Calculations on rhombohedral Bi2CdZrO6 (R3) with DFT-HSE06 yield a magnetic moment of 0.0 μB/atom.

Calculations on cubic Mg4Bi3 (I-43d) with r²SCAN+rVV10 yield an E_form of -0.2 eV atom⁻¹.

With DFT-r2SCAN, we obtain for tetragonal TiRuRhIn (P4/mmm) a magnetic moment of 0.0 μB/atom.

Calculations on triclinic NaLi3B4O8 (P1) with DFT-HSE06 yield a calculated VBM–CBM gap of 6.8 eV.

Calculations on hexagonal Ti2AlB2 (P-6m2) (compare: mixture) with DFT (LDA) yield a volume V calculated within the local density approximation (LDA) of 11.55 Å^3/atom and a formation energy in the local density approximation of -0.829 eV atom⁻¹.

With PET-OMat-S (machine-learned potential), we obtain for AgCuPt (F-43m) a softest optical mode frequency at q = 0 (negative if unstable) of 130.1 cm-1.

Calculations on half-Heusler LuPdSb with DFT-PBEsol yield a softest optical mode frequency at q = 0 (negative if unstable) of 142.3 cm-1, a lattice thermal conductivity (κ_xx + κ_yy + κ_zz)/3 at 300 K of 8.765 W m⁻¹ K⁻¹ and an average κ_L at 300 K (isotopically pure) of 8.883 W m⁻¹ K⁻¹.

Calculations on NiAs-type PtBi (P63/mmc) with DFT-PBEsol yield a 300 K nanowire resistivity for a square cross section 8 nm on a side of 21.0 uOhm cm.

Calculations on CdGeN2 (Pna21) with DFT-r2SCAN yield a crystal density of 6.74 g/cm3, an E_hull (compound itself excluded from the hull) of -7 meV per atom and an energy of cohesion of 3.74 eV atom⁻¹.

Calculations on OsTe2 (Pa-3) with a learned potential, quasi-harmonic to first order, on a structure that the potential relaxed and DFT didn't yield a mean linear thermal expansivity at 300 K calculated with a machine-learned force field (MLFF) of 6.1 ppm/K, an average linear CTE (300–1000 K, MLIP) of 6.4 ppm/K, a thermodynamic Grüneisen parameter at 300 K computed with a machine-learned interatomic potential of 1.50, an α_V K_T (300 K, ML potential) of 2.69 MPa/K, a MLIP-predicted coefficient of thermal expansion α_a at 300 K of 6.1 ppm/K and a b-axis CTE at 300 K (ML potential) of 6.1 ppm/K.

Calculations on tetragonal Na2C2 (I4_1/acd) with DFT-r2SCAN yield a highest Γ-point phonon frequency without LO–TO splitting of 1905 cm-1, a position of the strongest Raman peak between 120 and 400 cm⁻¹ of 236 cm-1, a Raman efficiency of the most intense line between 120 and 400 cm⁻¹ of 91.8 10⁻⁹ per cm and steradian, a Raman efficiency summed over all non-longitudinal modes between 120 and 400 cm⁻¹ of 250.6 10⁻⁹ per cm and steradian and an area of the dominant Raman band in the 120–400 cm⁻¹ window normalised to the whole-spectrum area of 23 %. Experiment gives it a highest zone-centre phonon of 1845 cm⁻¹ (powder, Raman).

With r²SCAN+rVV10, we obtain for hexagonal YCuSi (P6_3/mmc) a magnetic moment of 0.0 μB/atom.

With r²SCAN+rVV10, we obtain for trigonal CoPtCu2Au7O2 (P3m1) a crystal density of 15.93 g/cm3, an E_hull (compound itself excluded from the hull) of 40 meV per atom, an energy of cohesion of 4.32 eV atom⁻¹ and a DOS(E_F) of 0.25 per eV per atom.

Calculations on rock-salt HfC (+3% [001] uniaxial strain, lateral dimensions fixed) with DFT-PBE yield a ρλ product along [001] of 26.80 10⁻¹⁶ Ω m², an E_strain of 15.84 meV per atom and a uniaxial stress (tension positive) of 12.86 GPa.

Calculations on threefold-coordinated F adjacent to Y in 3 nm HfO2 on 1.4 nm SiO2 with VASP (PBEsol, Makov-Payne) yield a binding energy of 0.518 eV, a log₁₀ ΔV_GS(th) (mV) of -0.684, a base-10 logarithm of the gate leakage current density in A·cm⁻² of -3.99 and a log₁₀ of the random telegraph noise (RTN) in µV of 2.25.

With r²SCAN linear response, Monte Carlo, we obtain for LiMnNiSi (F-43m) (transition: Curie) a Curie temperature from linear response of 1338 K.